DFT results

According to r2SCAN+rVV10 with HSE06 band edges, antisite zinc on the strontium sublattice in SrZn2Sb2 (P-3m1) (growth conditions most conducive to defect formation) has an energy of formation for net charge 0 with the electron chemical potential at the VBM of 0.72 eV and an energy of formation for net charge -2 with the electron chemical potential at the VBM of 1.72 eV.

According to DFT (r2SCAN), LaCuIn (P-62m) has a λ of 0.37, a relative contribution of the three lowest phonon branches to λ of 30 %, a superconducting Tc of 0.00 K, a superconducting critical temperature Tc (anisotropic calculation) of 0.11 K, a Sommerfeld constant γ including the electron-phonon factor (1 + λ) of 5.0 mJ/(K² mol of formula units) and a N(EF) for both spins of 0.52 per eV per atom.

At the DFT (r2SCAN) level, CaMnCl6 (R-3) shows an enthalpy of formation of -1.65 eV atom⁻¹.

At the r2SCAN+rVV10 shifted to the HSE06 gap level, KLiScCl5 (C2/c) shows a RI at 589 nm (6° from the c axis) of 1.71, a RI at 589 nm (along b) of 1.73 and a refractive index at 589 nm for light polarized almost perpendicular to the bc plane of 1.73.

At the DFT (r2SCAN) level, Sr2CuCoSi2 (P-4m2) shows an electronic density of states near the Fermi level (within about 0.2 eV) of 0.484 states/eV per atom, a spin polarization near the Fermi level of 0.71 % and a largest atomic spin magnetic moment of 1.276 μ_B.

According to DFT (r2SCAN), Sr2Rh2Ga (C2/c) has a Sr 4d contribution to N(EF) in states per eV per Sr atom of 0.21, a Rh 4d contribution to N(EF) in states per eV per Rh atom of 0.36, a Ga 4s contribution to N(EF) in states per eV per Ga atom of 0.064 and a Ga 4p contribution to N(EF) in states per eV per Ga atom of 0.38.

According to DFT (r2SCAN), Cu2BeSiSe4 (Pc) has a blueshift of the highest-frequency Raman-active mode under 1% linear compression of 22.2 cm⁻¹.

According to r2SCAN with HSE06 band edges, a nitrogen dopant on an oxygen site in Li5TaO5 (C2/m) (2d (0, 0.5, 0.5), growth limit minimizing the defect's ΔHf) has an energy of formation for net charge 0 with the electron chemical potential at the VBM of 1.83 eV and an energy of formation for net charge -1 with the electron chemical potential at the VBM of 3.62 eV.

According to r2SCAN+rVV10, ScTeS (Cmcm) has an atomic volume of 24.9 Å3/atom.

According to DFT (r2SCAN), V3PtN (Pm-3m) has a total magnetic moment per atom of 0.00 μB per atom.

According to DFT (r2SCAN), GdTl3 (Pm-3m) has a maximum integrated spin magnetization within an atomic sphere of 7.23 μ_B.

According to DFT (r2SCAN), anatase TiO2 (I4_1/amd) (-0.5% [100] uniaxial strain) has a calculated band-gap energy of 2.55 eV. In the lab, unstrained TiO2 (anatase, I41/amd) shows a band gap of 3.2 eV (bulk value).

At the r2SCAN with HSE06's shift level, amorphous Ge49As11Se31Te9 (remark: a learned potential made the glass; this method failed a lab check: Tauc gap, between like materials) shows a calculated Tauc gap of 0.511 eV.

According to DFT (r2SCAN), Pd8AlBi2 (C2/m) has an imaginary dielectric function ε2 (interband only) at 0.5 eV of 90, an imaginary dielectric function ε2 (interband only) at 0.75 eV of 55, an imaginary dielectric function ε2 (interband only) at 1 eV of 40, an imaginary dielectric function ε2 (interband only) at 1.25 eV of 37, an imaginary dielectric function ε2 (interband only) at 1.5 eV of 29 and an imaginary dielectric function ε2 (interband only) at 2 eV of 19.

According to r2SCAN+rVV10, Cs2Cd2AsP (P4mm) has a DOS effective mass md* of the conduction band of 0.35 m_0, a Nc at 300 K of 5.3e+18 cm^-3, an energy offset of the second conduction band from the first of 0.53 eV, a hole effective mass of 0.52 m_0, a valence band DOS mass of 1.6 m_0 and an effective density of states for holes at T = 300 K of 5.1e+19 cm^-3.

At the DFT (r2SCAN) level, BaCaGa2Si2 (P6_3/mmc) shows an elastic tensor component C11 of 135 GPa, an elastic tensor component C12 of 35.2 GPa, an elastic tensor component C13 of 29.3 GPa, an elastic tensor component C33 of 76.9 GPa and an elastic tensor component C44 of 43.4 GPa.

According to hybrid DFT (HSE06), Li2TiTeO6 (P2/c) has a total magnetic moment per atom of 0.00 μB per atom.

According to r2SCAN + spin-orbit coupling, CdPtF6 (P-31c) has a SOC-induced valence-band spin splitting of 0.00 meV, a valence-band linear Rashba/Dresselhaus spin-splitting coefficient of 0.00 eV Å, an energy separation of the spin-split conduction bands of 0.00 meV and a spin-splitting strength α in the conduction band of 0.00 eV Å.

At the r2SCAN+rVV10 level, Au(001) on RuB2(110) (ruthenium diboride structure) shows a W_sep of 2.88 J/m2, a work of adhesion (capped at twice the metal surface energy) of 2.79 J/m2, a contact angle (CA) of 0 ° and an interfacial distance of 1.97 angstrom.

At the a dielectric-dependent hybrid + spin-orbit coupling level, the β-Al1.5In0.25Ga0.25O3/β-AlIn0.5Ga0.5O3 heterojunction, strained to β-Ga2O3 (001) (remark: this method failed a lab check: barrier for holes) shows a valence band step from β-AlIn0.5Ga0.5O3 to β-Al1.5In0.25Ga0.25O3 of -0.355 eV.

According to DFT (r2SCAN), YWN3 (P2_1/m) has a hole eff. mass (5° from a) of 0.84 m_0, a hole mass along the b-axis of 1.1 m_0 and a valence-band hole effective mass at an angle of 5° to the reciprocal axis c* of 1.7 m_0.

At the optB88-vdW level, rock salt CsH shows an enthalpy of formation of -0.31 eV atom⁻¹. When it is measured, the formation enthalpy is -54.2 kJ/mol (at 298 K, from a table of recommended values).

At the r2SCAN+rVV10 level, Cs3AcPu2S6 (C2/m) shows a Vzz(Ac) of 21.4 ×10²¹ V/m² and a η of the EFG at Ac of 0.04.

At the DFT (r2SCAN) level, CaMg2Se3 (Immm) shows an elastic shear modulus of 39.2 GPa, a Young's modulus of 96.6 GPa, a lateral contraction ratio ν of 0.23, a calculated density of 4.02 g/cm^3, a bulk modulus of 59.9 GPa and a Ranganathan–Ostoja-Starzewski anisotropy index of 0.03.